NiRu₇ [P6̄m2, #187], -0.5% equibiaxial strain in (101̄0) by GFN1-xTB (tight binding) => volume 13.8 Å³ per atom
Au₂GeSSe₂ [Cmc2₁, #36] by HISS => volume 29.0 Å³ per atom
ScMgIrPt [P4mm, #99] by r2SCAN => volume 16.1 Å³ per atom
ordered Na₀.₅Li₁.₅BeTeS [Cm, #8] by optPBE-vdW => volume 19.8 Å³ per atom
HfNb₂Ni₆Ga₃ [Immm, #71] by PBEsol => volume 13.1 Å³ per atom
Cs2CrO4 [Pnma] by LAK => volume 21.3 Å³ per atom [experiment: volume = 20.71 Å³/atom (diffraction)]
CuIr2O5 [P2/m] by r2SCAN => volume 10.9 Å³ per atom
Cs₂TlVSe₄ [I4̄2m, #121], P = 0.5 GPa by r2SCAN => volume 35.0 Å³ per atom
Ba2Pd6AuSb [C2/m] by r2SCAN => volume 23.2 Å³ per atom
Sr₂CoPO₆ [Fm3̄m, #225] by MS-B86bl => volume 10.9 Å³ per atom
BrF₅ [Cmc2₁, #36] by HSE06+D3 => volume 16.0 Å³ per atom
Ti₅Zn₂Al [I4/mmm, #139] by HSE06 => volume 16.0 Å³ per atom